With r2SCAN with HSE06 band edges, we obtain for an aluminum vacancy defect (VAl) in double perovskite strontium aluminum niobate (remark: further charges may be stable) an E(+/3-) - E_VBM of 1.11 eV and an E_CBM - E(+/3-) of 3.40 eV.

Calculations on Ni3Sn-type Sc3In with GGA-PBEsol yield a minority-spin electron-phonon coupling constant λ of 0.18 and a spin-resolved λ_tr for the minority channel of 0.20.

Calculations on CoPdZn2N (P4/mmm) with MACE-MPA-0 (machine-learned potential) yield a stiffness matrix element C44 of 36.45 GPa, a ν_H of 0.378, a longitudinal sound speed in the polycrystalline material of 4.687 km s⁻¹, a polycrystalline transverse sound velocity of 2.075 km s⁻¹ and a θ_D^el of 300.8 K.

With r2SCAN50, we obtain for CdHfO3 (R-3) a calculated minimum vertical band gap of 8.098 eV.

With r2SCAN meta-GGA, we obtain for Sc3Co2In3 (P-62m) an electric field gradient V_zz at Sc of 3.21 ×10²¹ V/m², a Sc-site field-gradient asymmetry parameter of 0.22, a Sc quadrupolar coupling magnitude of 17.1 MHz, a highest Sc NQR frequency of 3.64 MHz, an electric field gradient V_zz at Co of -3.81 ×10²¹ V/m² and a Co-site field-gradient asymmetry parameter of 0.44.

With r2SCAN meta-GGA, we obtain for A15 Nb3Pt (remark: without LO-TO splitting) a highest phonon wavenumber at q = 0 (without LO–TO splitting) of 260 cm^-1.

Calculations on tin tetrafluoride (SnF4) (C2/c) with HSE06+D3 yield a mean atomic volume of 11.8 Å3/atom. When SnF4 (I4/mmm) is measured, the volume is 13.01 Å³/atom (diffraction).

Calculations on ordered MgTe0.5Se0.5 (I-42d) with r2SCAN+rVV10 yield a linear thermal expansion coefficient α_a at room temperature of 5.5 ppm/K, a coefficient of linear thermal expansion (CLTE) parallel to b at room temperature of 5.5 ppm/K and a coefficient of thermal expansion (CTE) in the c direction at room temperature of 5.6 ppm/K.

With r2SCAN meta-GGA, we obtain for La28Pd11Ga (Cm) (remark: the magnetic order is undecided) a net magnetization of 0.01 μ_B/atom.

With HSE06 + spin-orbit coupling, we obtain for SrZn2Sb2 (P-3m1) an intrinsic electrical conductivity divided by the relaxation time at room temperature of 0.10 ×10¹⁸ per Ω m s, an intrinsic electrical conductivity divided by the relaxation time at 600 K of 1.1 ×10¹⁸ per Ω m s and an intrinsic electrical conductivity divided by the relaxation time at 900 K of 3.0 ×10¹⁸ per Ω m s.

With r2SCAN meta-GGA, we obtain for Eu5Si3 (I4/mcm) a mean Bader basin volume V_Bader of Eu of 24.0 Å³ and a mean Bader basin volume V_Bader of Si of 35.2 Å³.

With r2SCAN meta-GGA, we obtain for Sc2Co5InB2 (P4/mbm) a G of 105 GPa, an E-modulus of 261 GPa, a Poisson's ratio of 0.24, a ρ of 7.32 g/cm³, a K of 170 GPa and a universal anisotropic index of 0.03.